Simulation summary

We ran r²SCAN, harmonic on ZrV2H3 (zirconium vanadium hydride) [#166] (element: H) and found that its upper bound over lower bound of the lowest forbidden phonon frequency range (DFT-r2SCAN, 1 if there is none) is 3.49, its zero-point vibrational energy (ZPVE) from the r2SCAN meta-GGA is 143.9 meV per atom, its r2SCAN vibrational entropy at 298 K is 90.0 J/(mol K), its H phonon band center from r2SCAN is 1346 cm-1, its hydrogen mean force constant ⟨F⟩ calculated with r2SCAN is 110 N/m and its single-axis r.m.s. atomic displacement √⟨u²⟩ of H at T = 0 K (r2SCAN meta-GGA) is 0.1163 angstrom. We ran PBEsol, quasi-harmonic to first order, at constant pressure, with the electrons' part, if any on LaRh5Pd2Ga9 [I4mm] and found that its molar heat capacity Cp at 300 K using the PBEsol functional is 418 J/(mol K). When rocksalt SrO [#225] is calculated with DFT (PBEsol), the isotropically averaged linear thermal expansion coefficient (TEC) at 300 K is 12.82 ppm/K, the macroscopic Grüneisen parameter at 300 K is 1.642, the constant-pressure heat capacity (Cp) at 300 K is 45.74 J/(mol K) and the 298.15 K entropy is 54.66 J/(mol K). In experiments on it, the linear thermal expansion coefficient is 13.3 10⁻⁶/K (273 to 1473 K), the Grüneisen parameter is 1.694 (rock salt, 298 K, thermodynamic, from expansion, bulk modulus and heat capacity), the heat capacity is 44.736 J/(mol K) (298 K, from polynomial fit against temperature) and the standard entropy is 54.4 J/(mol K) (298.15 K, evaluated compilation). When RbCdSb (rubidium cadmium antimonide) [#194] (element: Rb) is calculated with PBEsol, harmonic, at constant volume, the vibrational heat capacity at 298 K from PBEsol harmonic phonon calculations is 73.5 J/(mol K). We ran PET-MAD, harmonic, at constant volume, on a structure that the potential relaxed and DFT didn't on PbCl2 (lead chloride) [#225] and found that its constant-volume heat capacity CV at 298 K (MLIP, harmonic approximation) is 72.9 J/(mol K). Experiment gives PbCl2 (Pnma) a heat capacity of 77.1 J/(mol K) (298 K). We ran DFT (PBEsol) on NaLi2Y3S6 [C2/m] and found that its mean clamped-ion dielectric constant is 5.856, its isotropically averaged linear thermal expansion coefficient (TEC) at 300 K is 21.75 ppm/K, its macroscopic Grüneisen parameter at 300 K is 1.705, its constant-pressure heat capacity (Cp) at 300 K is 286.1 J/(mol K), its 298.15 K entropy is 354.1 J/(mol K) and its orientationally averaged refractive index in the long-wavelength limit is 2.420. When halite (NaCl) is calculated with DFT (PBEsol), the isotropically averaged linear thermal expansion coefficient (TEC) at 300 K is 36.95 ppm/K, the macroscopic Grüneisen parameter at 300 K is 1.629, the constant-pressure heat capacity (Cp) at 300 K is 50.36 J/(mol K) and the 298.15 K entropy is 71.42 J/(mol K). Experiment gives NaCl (Fm-3m) a linear thermal expansion coefficient of 40 10⁻⁶/K (halite, 273 to 373 K), a Grüneisen parameter of 1.64 (rock-salt, thermodynamic, from thermal expansion, compressibility and specific heat), a heat capacity of 49.71 J/(mol K) (298 K) and a standard entropy of 72.13 J/(mol K) (298.15 K). When ScAlN2 [C2/m] is calculated with DFT (PBEsol), the isotropically averaged linear thermal expansion coefficient (TEC) at 300 K is 5.992 ppm/K, the macroscopic Grüneisen parameter at 300 K is 1.307, the constant-pressure heat capacity (Cp) at 300 K is 70.24 J/(mol K) and the 298.15 K entropy is 53.64 J/(mol K). We ran DFT (PBEsol) on beta-HgS [#216] and found that its macroscopic Grüneisen parameter at 300 K is 0.263, its constant-pressure heat capacity (Cp) at 300 K is 47.02 J/(mol K) and its 298.15 K entropy is 88.20 J/(mol K). Measurements on it find a heat capacity of 48.8 J/(mol K) (sphalerite, 300 K) and a standard entropy of 83.3 J/(mol K) (β (metacinnabar, zincblende), 298 K). When Th3Bi4 [I-43d] is calculated with PBEsol, quasi-harmonic to first order, at constant pressure, with the electrons' part, if any, the molar heat capacity Cp at 300 K using the PBEsol functional is 175.7 J/(mol K). We ran PBEsol+DMFT at 600 K on LiTiO2 (lithium titanium oxide) [#141] (double counting: following, kelvin: 600) and found that its magnetic-ion contribution to the states at the poorer edge of the DMFT gap (0 if there is no gap or a wide band sets it) is 0.0 % and its electronic heat capacity coefficient by DMFT is 4.4 mJ/(mol K²). We ran DFT (PBEsol) on Heusler LuPd2In [#225] and found that its minimum optical phonon frequency ω_min at the Γ point (imaginary modes negative) is 92.70 cm-1, its isotropically averaged linear thermal expansion coefficient (TEC) at 300 K is 14.11 ppm/K, its macroscopic Grüneisen parameter at 300 K is 2.385, its constant-pressure heat capacity (Cp) at 300 K is 101.80 J/(mol K) and its 298.15 K entropy is 176.48 J/(mol K). We ran DFT (PBEsol) on the Y-Hg compound YHg [#221] and found that its isotropically averaged linear thermal expansion coefficient (TEC) at 300 K is 12.90 ppm/K, its macroscopic Grüneisen parameter at 300 K is 1.700, its constant-pressure heat capacity (Cp) at 300 K is 51.42 J/(mol K) and its 298.15 K entropy is 101.34 J/(mol K). When YSi [Pnma] is calculated with PBEsol, quasi-harmonic to first order, at constant pressure, with the electrons' part, if any, the molar heat capacity Cp at 300 K using the PBEsol functional is 46.8 J/(mol K). We ran DFT (PBEsol) on Na [#12] and found that its constant-pressure heat capacity (Cp) at 300 K is 26.07 J/(mol K) and its 298.15 K entropy is 47.36 J/(mol K). As measured, Na (Im-3m) has a heat capacity of 28.3 J/(mol K) (298 K) and a standard entropy of 12.31 cal/(mol K) (298 K). When Pd3AuTl2Se (palladium gold thallium selenide) [#129] is calculated with a learned potential, harmonic, on a structure that the potential relaxed and DFT didn't, the MLIP ratio of the top to the bottom of the first phonon gap (1 if gapless) is 1, the ZPE (MLIP) is 18.9 meV per atom and the harmonic lattice entropy at 298 K from ML force field phonons is 322.7 J/(mol K). We ran PBEsol, harmonic, at constant volume on NbMo3Re3 [P-6m2] and found that its vibrational heat capacity at 298 K from PBEsol harmonic phonon calculations is 165.9 J/(mol K). When BaCoO3 [P63/mmc] (double counting: following, kelvin: 600) is calculated with PBEsol+DMFT at 600 K, the magnetic-ion contribution to the states at the poorer edge of the DMFT gap (0 if there is no gap or a wide band sets it) is 0.0 % and the electronic heat capacity coefficient by DMFT is 48.5 mJ/(mol K²). We ran PET-MAD, harmonic (on a structure that the potential relaxed and DFT didn't) on CsZnSb (cesium zinc antimonide) [#194] (element: Cs) and found that its MLIP ratio of the top to the bottom of the first phonon gap (1 if gapless) is 1.15, its ZPE (MLIP) is 18.0 meV per atom, its harmonic lattice entropy at 298 K from ML force field phonons is 143.4 J/(mol K), its constant-volume heat capacity CV at 298 K (MLIP, harmonic approximation) is 73.2 J/(mol K), its cesium phonon band centre from a machine-learned interatomic potential is 58 cm-1 and its single-axis rms vibrational amplitude of cesium at 298 K with a machine learning interatomic potential is 0.141 angstrom. We ran DFT (PBEsol) on BaAlSiH [P3m1] and found that its isotropically averaged linear thermal expansion coefficient (TEC) at 300 K is 11.42 ppm/K, its macroscopic Grüneisen parameter at 300 K is 1.135, its constant-pressure heat capacity (Cp) at 300 K is 74.36 J/(mol K) and its 298.15 K entropy is 95.80 J/(mol K). We ran DFT-LDA on ZnCdTe2 (zinc cadmium telluride) [#115] and found that its isotropically averaged linear thermal expansion coefficient (TEC) at 300 K is 6.343 ppm/K, its macroscopic Grüneisen parameter at 300 K is 0.717, its constant-pressure heat capacity (Cp) at 300 K is 97.00 J/(mol K) and its 298.15 K entropy is 173.44 J/(mol K). When chalcopyrite AgAlS2 [#122] is calculated with PET-OMAD-S (machine-learned potential), the isotropically averaged linear thermal expansion coefficient (TEC) at 300 K is 3.669 ppm/K, the macroscopic Grüneisen parameter at 300 K is 0.444, the constant-pressure heat capacity (Cp) at 300 K is 88.12 J/(mol K) and the 298.15 K entropy is 126.32 J/(mol K). When α-Ta2C is calculated with PET-OMAD-S (machine-learned potential), the minimum optical phonon frequency ω_min at the Γ point (imaginary modes negative) is 117.7 cm-1, the isotropically averaged linear thermal expansion coefficient (TEC) at 300 K is 5.275 ppm/K, the basal-plane linear expansion coefficient α⊥ at 300 K is 5.708 ppm/K, the linear thermal expansion coefficient parallel to the c axis at 300 K is 4.411 ppm/K, the macroscopic Grüneisen parameter at 300 K is 1.524 and the constant-pressure heat capacity (Cp) at 300 K is 59.61 J/(mol K). In the lab, it shows a linear thermal expansion coefficient of 7.8 10⁻⁶/K and a heat capacity of 60.95 J/(mol K) (298.15 K). We ran PET-OMAD, anharmonic (SCPH), at 300 K (on a structure that the potential relaxed and DFT didn't) on rhombohedral AgBiSe2 (temperature: 300) and found that its SCPH atomic volume at 300 K using a machine learning interatomic potential is 24.16 Å3/atom and its SCPH vibrational entropy S_vib at 300 K (MLIP) is 192.0 J/(mol K). Measurements on it find a volume of 24.77 Å³/atom (diffraction). Measurements on AgBiSe2 (P-3m1) find a standard entropy of 205 J/(mol K) (298 K, EMF).